DFT results

CuScSi in Pnma was studied in r2SCAN, where its ħω_ph at 50% of cumulative ρ(77 K) equals 15 meV.
Ni6P4Sc in P-6m2 was studied in r2SCAN, where its C11 equals 284 GPa, its C12 equals 146 GPa, its C13 equals 136 GPa, its C33 equals 298 GPa and its C44 equals 66.4 GPa.
Within LDA, TlMgBiBr6 in P312 is found to have a volume of 32.2 Å^3/atom.
Within r2SCAN, C2KN5O2 in P-1 is found to have a volume of 13.0 Å^3/atom. As measured, it has a volume of 12.72 Å³/atom (100 K, diffraction).
Within r2SCAN, CsF6K2Sc in P2_1/c is found to have a m*_DOS (electrons) of 0.61 m₀, a CB effective density of states at 300 K of 1.2e+19 per cm³, an energy separation to the next conduction band of 0.66 eV, a hole effective mass mh* of 22 m₀, a hole density-of-states effective mass of 20 m₀ and an effective density of states in the valence band at 300 K of 2.3e+21 per cm³.
C17H20ClN in P21 was studied in r²SCAN+rVV10, where its Vzz(N) equals -12.0 ×10²¹ V/m², its EFG asymmetry parameter η at the N site equals 0.02, its N quadrupolar coupling constant CQ (absolute value) equals 5.95 MHz, its highest ν_NQR(N) equals 4.48 MHz, its Vzz(Cl) equals 32.6 ×10²¹ V/m² and its EFG asymmetry parameter η at the Cl site equals 0.01.
Ga3Ir4La2Zr in P-4m2 was studied in r2SCAN, where its bulk resistivity times mean free path along the axis where the product is largest equals 36.6 ×10⁻¹⁶ Ω m².
F3O3Rb3Te in R3 was studied in r²SCAN shifted to the HSE06 gap, where its lowest photon energy with direct absorption coefficient α_dir ≥ 1 μm⁻¹ equals 5.00 eV, its theoretical absorption edge offset above Eg equals 0.33 eV, its lowest photon energy with direct absorption coefficient α_dir ≥ 10 μm⁻¹ equals 5.96 eV, its direct-transition absorption coefficient α(589 nm) equals 0.00 per μm and its ideal solar conversion efficiency of a 0.5 micron thick PV cell without phonon-assisted absorption equals 0.0 %.
Within r2SCAN, PtSnSr in Pnma is found to have a Pt–Sn nearest-neighbor distance of 2.76 Å and a Sr–Pt nearest-neighbor distance of 3.16 Å.
Within AM05, a neutral strontium vacancy (V_Sr) (site 2 of 2) in GeSe4Sr3 in Pmn2_1 (pure-element reservoirs, 32-atom supercell) (remark: doubtful: it includes the strain energy of another functional's geometry) is found to have a formation energy E_f of 5.98 eV.
FeK2NpO6 in Fm-3m was studied in r²SCAN+U, where its m*_DOS (electrons) equals 40 m₀, its CB effective density of states at 300 K equals 6.4e+21 per cm³, its separation between the lowest conduction band and the next one of the same spin equals 0.09 eV, its hole effective mass mh* equals 2.1 m₀, its hole density-of-states effective mass equals 6.7 m₀ and its effective density of states in the valence band at 300 K equals 4.4e+20 per cm³.
Fe3Ni2 in P4/mmm (+1.6% strain applied along the [100] axis) was studied in HSE06, where its theoretical bandgap energy equals 0.00 eV.
Within PBEsol, WV2TaC4 in Pmm2 is found to have a K0 of 339 GPa.
Within r2SCAN, HoI3O9 in P2_1/c (remark: 4f levels left out) is found to have a hull distance of 0.0 meV/atom, a ρ_calc of 5.82 g/cm^3 and a formation energy per atom including spin-orbit coupling of -1.057 eV/atom. When HoI3O9 (phase not stated) is measured, the density is 5.92 g/cm³ (calculated X-ray density) and the formation enthalpy is -1381 kJ/mol (298.15 K).
Within r²SCAN+rVV10, the monoclinic CuAl(001)/cubic Si(100) interface is found to have a minimum atom–atom distance between film and substrate of 2.23 Å and an interface dipole potential of -0.0821 eV.
Within r²SCAN shifted to the HSE06 gap, BrH5Sr3 in Cmcm is found to have a refractive index na at 589 nm of 1.97, an index of refraction for b-polarized light (589 nm) of 1.97 and an index of refraction along c at a wavelength of 589 nm of 1.98.
Within r²SCAN+U, O8Ti3Zn2 in P4_332 is found to have a modulus of rigidity (G) of 56 GPa and a modulus of elasticity in tension of 148 GPa.
Within r2SCAN, a complex of an interstitial hydrogen atom and a magnesium substitutional on silicon (H_i–Mg_Si) in α-quartz silica in P3_221 (remark: the host may rearrange around Mg_Si–H_i(+1); the host may rearrange around Mg_Si(0)) is found to have a binding energy of the complex (Mg_Si (q = 0) + H_i (q = +1) -> (Mg_Si–H_i) (q = +1), energy cost of separating the pair) of 1.45 eV.
Within r2SCAN, BGaMg2O5 in Pbam is found to have a thermal expansion contribution to the band gap temperature coefficient at 300 K of -0.24 meV/K, an implicit (lattice dilation) part of the zero-point bandgap correction of -89 meV and an implicit (lattice dilation) shift of Eg at 300 K from its static-lattice value of -126 meV.
Ge2Ni3 in R-3m was studied in r2SCAN, where its bulk resistivity times mean free path along the axis where the product is largest equals 20.4 ×10⁻¹⁶ Ω m².
Within HSEsol, CaP2Si in P4_12_12 is found to have a theoretical minimum vertical gap between the valence and conduction bands of 1.63 eV, a ρ_calc of 2.61 g/cm^3 and an energy above the convex hull of competing phases of 24 meV/atom.
HgBeS2 in Cm was studied in r2SCAN, where its avg. Bader charge (Hg) equals 0.59 e, its avg. Bader charge (Be) equals 1.68 e and its avg. Bader charge (S) equals -1.14 e.
Within r²SCAN+rVV10, Ce3K3PuS8 in R-3m is found to have a net magnetization of 0.19 T and a spin polarisation at the Fermi level of 100 %.
stannite CuInSe4Zn2 was studied in r²SCAN+SOC (remark: The undoped crystal's own electrons and holes change the coefficient by 10 μV/K or more up to 10¹⁸ per cm³ at 600 K and up to 10¹⁹ at 900 K, and the second set's often at heavier doping and lower temperature too. Those values, of which some even have their sign reversed, hang on the gap, and on giving electrons and holes the same relaxation time. r2SCAN usually makes a gap too narrow. HSE06 gives these bands a gap of 1.37 eV), where its intrinsic Saa(600 K) equals -428 μV K⁻¹, its intrinsic Saa(900 K) equals -280 μV K⁻¹, its undoped c-axis Seebeck coefficient at 600 K equals -436 μV K⁻¹ and its undoped c-axis Seebeck coefficient at 900 K equals -283 μV K⁻¹.